Gadolinium
Electron affinity: 0.21 eV

Ytterbium
Electron affinity: no stable anion